{"compound": "Y₆Zn₃AlGa₂", "space_group": "Immm, #71", "method": "r²SCAN", "cell length a [Å]": 5.041, "lattice parameter b [Å]": 7.157, "unit-cell parameter c [Å]": 15.15, "density ρ [g/cm3]": 5.443, "mean nearest-neighbor separation [Å]": 3.072, "distance from zinc to the closest atom in its first coordination shell [Å]": 3.045}
{"compound": "malayaite (CaSnSiO₅)", "lab value": "a = 6.668 Å (X-ray diffraction, on the paper's own axes)", "method": "MS2", "cell length a [Å]": 6.709, "lattice parameter b [Å]": 8.927, "unit-cell parameter c [Å]": 7.181, "unit cell parameter beta [°]": 113.47}
{"compound": "SiGe", "space_group": "Fmmm, #69", "system": "1 GPa", "method": "r²SCAN", "cell length a [Å]": 3.902, "lattice parameter b [Å]": 9.451, "unit-cell parameter c [Å]": 9.668, "density ρ [g/cm3]": 3.753, "mean nearest-neighbor separation [Å]": 2.380, "distance from germanium to the closest atom in its first coordination shell [Å]": 2.416}
{"compound": "LuV₄Cu₃O₁₂", "space_group": "Im3̄, #204", "method": "r²SCAN", "cell length a [Å]": 7.275, "density ρ [g/cm3]": 6.567, "mean nearest-neighbor separation [Å]": 1.958}
{"compound": "GeH3Cl", "space_group": "Cmc21", "system": "+2% biaxial strain in the (001) plane", "method": "HSE06+D3", "cell length a [Å]": 7.377, "lattice parameter b [Å]": 5.708, "unit-cell parameter c [Å]": 8.293, "density ρ [g/cm3]": 2.114, "mean nearest-neighbor separation [Å]": 1.652, "distance from hydrogen to the closest atom in its first coordination shell [Å]": 1.515}
{"compound": "antifluorite Li₂O", "lab value": "a = 4.63 Å (cF12)", "method": "vdW-DF-cx", "cell length a [Å]": 4.626}
{"compound": "RuSe2", "space_group": "Pa-3", "lab value": "a = 5.933 Å (pyrite)", "method": "HSE06", "cell length a [Å]": 5.931}
{"compound": "TiZnGa", "space_group": "P6₃/mmc, #194", "method": "r²SCAN", "cell length a [Å]": 4.205, "unit-cell parameter c [Å]": 5.906, "density ρ [g/cm3]": 6.719, "mean nearest-neighbor separation [Å]": 2.566, "separation of the closest pair of atoms [Å]": 2.428}
{"compound": "VNi2Zn", "space_group": "Cmmm", "method": "r²SCAN", "cell length a [Å]": 3.625, "lattice parameter b [Å]": 3.645, "unit-cell parameter c [Å]": 7.013, "density ρ [g/cm3]": 8.379, "mean nearest-neighbor separation [Å]": 2.518, "average distance between V and its 12 nearest neighbours [Å]": 2.545}
{"compound": "Cd₃Hg₂S₅", "space_group": "R3m, #160", "system": "-2% strain applied along the [0001] axis", "method": "HSE06", "cell length a [Å]": 4.199, "unit-cell parameter c [Å]": 50.05, "density ρ [g/cm3]": 5.860, "mean nearest-neighbor separation [Å]": 2.545, "distance from mercury to the closest atom in its first coordination shell [Å]": 2.553, "maximum first-shell bond length around mercury [Å]": 2.557}
{"compound": "CsHS3", "space_group": "P21", "method": "r²SCAN", "cell length a [Å]": 4.872, "lattice parameter b [Å]": 8.367, "unit-cell parameter c [Å]": 7.064, "density ρ [g/cm3]": 2.714, "mean nearest-neighbor separation [Å]": 2.022, "conventional unit-cell parameter β [°]": 102.1}
{"compound": "Ti₆Si₂BC", "space_group": "C2/m, #12", "method": "r²SCAN", "cell length a [Å]": 10.34, "lattice parameter b [Å]": 3.222, "unit-cell parameter c [Å]": 8.342, "density ρ [g/cm3]": 4.377, "mean nearest-neighbor separation [Å]": 2.239, "conventional unit-cell parameter β [°]": 90.15}